First-principles data

compound  symmetry  case  theory  remark  result  observed
Fe3O2F4  Amm2, no. 38  -  r²SCAN+U  -  ρ 4.47 g/cm^3; energy relative to competing phases 36 meV/atom  -
BaTh2Au2  I4/mmm, no. 139  (1 0 5) surface  r²SCAN  -  work function φ 2.9 eV  -
α-titanium  -  +1.6% biaxial strain in the (0001) plane  MEAM (force field)  -  cell volume per atom 18 Å³/atom  unstrained Ti (P63/mmc): volume = 17.66 Å³/atom (diffraction)
ordered Hf0.375Ti0.625Si  Pm, no. 6  +0.5% biaxial strain in the (001) plane  PBE  -  largest Ti–ligand distance in the first coordination shell 2.820 Å; lattice strain Δd/d0 of the (001) planes -0.260 %  -
K2Mg2H3F3  R-3m  start: r²SCAN  G0W0 from r²SCAN  -  smallest direct quasiparticle gap from G0W0 on top of r2SCAN 7.84 eV; G₀W₀/r²SCAN gap difference Eg(direct) − Eg(fundamental) 0.00 eV  -
KNaTe  P4/nmm, no. 129  -  PET-OMat-S (machine-learned potential)  -  ΔEf -1.0 eV per atom  -
hexagonal sodium antimonide  P6_3/mmc, no. 194  -1% biaxial strain in the (0001) plane  PBEsol  -  reciprocal of the direction-averaged inverse hole effective mass 0.194 mₑ; E_strain 1.775 meV/atom; mean in-plane stress (negative in compression) -0.624 GPa  -
HfNBr  Pmmn  -  PBE+D3(BJ)  -  calculated energy gap 2.1 eV  -
ZrTi2S6  P-31m, no. 162  -  r²SCAN  -  cell volume per atom 22 Å³/atom  -
calcite lutetium borate  R-3c, no. 167  -  r²SCAN  -  ρ 6.89 g/cm^3; energy relative to competing phases 13 meV/atom; cohesion energy 7.13 eV per atom  LuBO3 (phase not stated): density = 6.9 g/cm³
K2GdF5  Cmcm, no. 63  -  r²SCAN+rVV10  -  ρ 4.02 g/cm^3; energy relative to competing phases 76 meV/atom; cohesion energy 5.01 eV per atom  -
MoVC2  R3m, no. 160  -  optB88-vdW  -  electronic density of states near the Fermi level (within about 0.2 eV) 0.700 states/eV per atom; ⟨vF⟩ 3.305 10⁵ m/s  -
LuBi2O4Br  P4/mmm, no. 123  -  HSE06@PBE  -  calculated Eg (direct) 2.901 eV  -
naumannite (silver selenide)  -  -  r²SCAN+D4  -  ρ 8.26 g/cm^3; energy relative to competing phases -67 meV/atom; DOS at the Fermi level 0.02 per eV per atom  density = 8 g/cm³
Na5Hg3  P6_3/mcm, no. 193  -  r²SCAN+rVV10  -  ΔEf -0.2 eV per atom  -
MoAg  Pmma  on the lattice of MoIr  PBE  -  calculated energy gap 0.0 eV  -
ZrV3  Fm-3m  -  r²SCAN  doubtful: it includes the strain energy of another functional's geometry  ΔEf 0.2 eV per atom  -
AlInGa4P3As3  P1, no. 1  -  HSE06@PBE  -  calculated energy gap 1.7 eV  -
SiGe alloy (Ge content: 30%, B concentration: 10^19.8/cm³, growth: 650 °C in 10^−2 bar hydrogen, post-growth anneal: 375 °C)  -  -  VASP (PBEsol with hybrid band edges)  -  log10 of the hole concentration in cm⁻³ 19.80; acceptor depth 0.0213 eV; supersaturation (μ − μ_sat) 0.456 eV  -
Au2InGaS4  P2/m, no. 10  temperature: 300  Boltzmann equation in PET-MAD, on a structure that the potential relaxed and DFT didn't  -  mean lattice thermal conductivity κL at room temperature (BTE, machine learning potential) 4.79 W m⁻¹ K⁻¹; κL along the highest-κL direction (BTE, MLIP, 300 K) 8.42 W m⁻¹ K⁻¹; smallest principal value of the MLIP-based BTE lattice thermal conductivity tensor at room temperature 2.81 W m⁻¹ K⁻¹; max-to-min anisotropy ratio of the phonon thermal conductivity at room temperature from BTE calculations with a machine-learned force field 3.00; isotropic average of κl at room temperature in the absence of isotopic disorder (MLFF-based Boltzmann transport calculation) 4.80 W m⁻¹ K⁻¹; mean relative phonon linewidth at room temperature (BTE, machine-learning potential) 3.0 %  -
AgSn3  P-6m2, no. 187  -  r²SCAN  -  c-axis resistivity scaling figure of merit (ρ0λ) 11.77 10⁻¹⁶ Ω m²  -
NaCaVO4  Cmcm, no. 63  -  r²SCAN  -  ρ 3.05 g/cm^3; cohesion energy 5.59 eV per atom  -
Tl5S2Br  I4/mcm, no. 140  -  HSE06  -  calculated minimum direct energy gap 0.74 eV  -
hexagonal zinc sulfide  -  -1% uniaxial strain along [0001]  HSE06@PBE  -  calculated energy gap 3.6 eV  unstrained ZnS (2H, P63mc): band gap = 3.91 eV (2 K, gap at Gamma)
ordered Cd0.5Zn0.5Se  R3m, no. 160  -  an optimally tuned hybrid (PBE-based, with a spin-orbit correction)  -  min. direct gap minus Eg (optimally tuned hybrid DFT) 0.00 eV  -
GePN3  Cc, no. 9  -  r²SCAN  -  cell volume per atom 12 Å³/atom  -
YHTe  P-6m2, no. 187  temperature: 300, bands: hse06, carriers: holes, doping: 19  derived from our DFT code (HSE06) and from r²SCAN's bands fitted to HSE06's (with spin-orbit coupling)  -  calculated band gap with SOC 2.11 eV  -
YZrSb  I4/mmm, no. 139  (0 0 1) surface  r²SCAN  -  specific surface energy 0.9 J/m2  -
Ba(CN)2  P4_2/nmc, no. 137  -  HSE06  -  calculated energy gap 5.9 eV  -
Sc2Te3 (scandium(III) telluride)  R-3c, no. 167  -  HSE06  -  ΔEf -1.4 eV per atom  -
SbSeI  Pnma  -  r²SCAN+D4  -  ΔEf -0.3 eV per atom  formation enthalpy = -77.31 kJ/mol (powder, 298 K, electromotive force)
TaVC2  P-6m2  -  LDA  -  cell volume per atom 10 Å³/atom  -